Crystal & Space group & Case & Functional & Remark & Result & expt. \\
\hline
Pd$_2$CuGa intermetallic & P4/mmm & - & r2SCAN & - & Pd 4d electron count per atom (filled states) 9.3; Pd 4d-band center vs. E$_F$ (occupied states) -3.37 eV; Cu 3d electron count per atom (filled states) 9.8; Cu 3d-band center vs. E$_F$ (occupied states) -2.58 eV; Ga 4s electron count per atom (filled states) 1.2; Ga 4s-band center vs. E$_F$ (occupied states) -6.94 eV & - \\
TiNb2Al9 & Fmmm & - & optPBE-vdW & - & calculated band gap E$_g$ 0.00 eV & - \\
SrMgCu$_2$Si$_2$ (strontium magnesium copper silicide) & P$\bar{3}$m1 & - & HSE06 & - & D(E) averaged from about 0.2 eV below to about 0.2 eV above E$_F$ 0.335 states/eV per atom; G$_H$ 49.60 GPa; polycrystalline Young's modulus (Hill) 120.7 GPa; C11 169.4 GPa; C12 37.24 GPa; C13 33.70 GPa & - \\
SbAlO$_3$ & R3m & - & HSE06 & - & calculated band gap E$_g$ 4.29 eV & - \\
Gd$_3$RuO$_7$ (gadolinium ruthenium oxide) & Cmcm & -0.75% biaxial strain in the (010) plane & PET-OMat-S (machine-learned potential) & - & strain energy per atom 1.495 meV/atom; average in-plane stress (tensile positive) -2.410 GPa & - \\
Tl$_2$BaP$_4$O$_{12}$ & I$\bar{4}$ & - & r2SCAN & - & V$_{zz}$ at the Tl nucleus -6.76 ×10²¹ V/m²; Tl-site field-gradient asymmetry parameter 0.33; V$_{zz}$ at the Ba nucleus -3.96 ×10²¹ V/m²; Ba-site field-gradient asymmetry parameter 0.00; unsigned quadrupole coupling constant (QCC) of Ba 22.6 MHz; highest NQR transition frequency for Ba 11.3 MHz & - \\
GdRuZnB$_6$ (gadolinium ruthenium zinc boride) & Pbam & - & r2SCAN & - & bulk modulus K 211 GPa & - \\
Ti$_4$SiC$_2$Sb & P$\bar{6}$m2 & - & r2SCAN & - & N(E$_F$) with SOC 0.47 per eV per atom & - \\
diantimony triselenide & C2/m & substitutional Br on the Se site, site 4i at 0.47 0 0.71, in the growth that favours it most & r2SCAN+rVV10 with HSE06 band edges & - & defect formation enthalpy with the Fermi energy at midgap 0.29 eV & - \\
NbIrGe (niobium iridium germanide) & Pnma & - & r2SCAN & - & mean atomic volume 15.6 A^3/atom & volume = 15.52 Å³/atom (diffraction) \\
AgFeS2 & I-42d & - & r2SCAN & - & magnetic moment 0.00 μB per atom & - \\
SrAg$_2$NiF$_6$ (strontium silver nickel fluoride) & P2$_1$/c & (10$\bar{1}$)-oriented surface, outermost layer F, subsurface F, F and Ag, from the bulk band edges & r2SCAN+U & - & VBM depth below vacuum 6.10 eV & - \\
Nb$_3$Au(110) (Pm$\bar{3}$n)/LaSb$_5$O$_{12}$(10$\bar{1}$4) (R$\bar{3}$m) Schottky contact & - & - & r2SCAN+rVV10 with HSE06 band edges & this method failed a lab check: a barrier's change between two metals on one substrate & E$_c$ − E$_F$ at the interface 1.37 eV; E$_F$ − E$_v$ at the interface 3.34 eV & - \\
AgCuIn$_2$S$_4$ (silver copper indium sulfide) & P1 & - & r2SCAN & - & ΔH$_f$ -0.57 eV per atom & - \\
Mg$_2$TeS & Cmmm & - & PBEsol & - & G$_H$ 9.00 GPa; polycrystalline Young's modulus (Hill) 25.14 GPa; polycrystalline Poisson's ratio ν (Hill average) 0.396; longitudinal acoustic velocity (polycrystalline average) 4.168 km s⁻¹ & - \\
Mg$_2$SnSiN$_4$ & I$\bar{4}$2m & - & r2SCAN & - & maximum thickness-shear electromechanical coupling coefficient k² 4.8 %; maximum e$_{31}$,f 0.71 C/m²; maximum harvesting FOM (e$_{31}$,f)²/(ε_0ε_r) 6.0 GPa & - \\
W$_2$Si (tungsten silicide) & Fddd & - & r2SCAN & - & average Bader volume of W 15.4 Å3; average Bader volume of Si 12.5 Å3 & - \\
BaCo$_2$In$_9$ intermetallic & P6/mmm & - & r2SCAN & - & nearest-neighbour bond length d(Co–In) 2.51 Å; nearest-neighbour bond length d(Ba–In) 3.83 Å & - \\
HfNbSe$_2$Te$_2$ & C2/m & - & SOGGA11 & - & D(E) averaged from about 0.2 eV below to about 0.2 eV above E$_F$ 0.487 states/eV per atom & - \\
Fm-3m RbCl(110) on P4/nmm Ba2OTe(001), fit 2 & - & - & r2SCAN+rVV10 & - & W$_{sep}$ 0.306 J/m2; shortest nearest-neighbor distance across the interface 3.24 Å; dipole potential step across the interface -0.339 eV & - \\
Pd$_5$AgAu$_4$ intermetallic & P4/mmm & - & r2SCAN & - & V$_{zz}$ at the Ag nucleus -1.46 ×10²¹ V/m²; Ag-site field-gradient asymmetry parameter 0.00 & - \\
CuSbF$_7$ & Imma & - & r2SCAN & - & magnetic moment 0.00 μB per atom & - \\
ScMgZr2N & P4/mmm & - & r2SCAN & - & bulk modulus K 120 GPa & - \\
SrCaNb2O6 & Pmn21 & +1.5% uniaxial strain along [010] & BEEF-vdW & - & D(E) averaged from about 0.4 eV below to about 0.4 eV above E$_F$ 0.317 states/eV per atom & - \\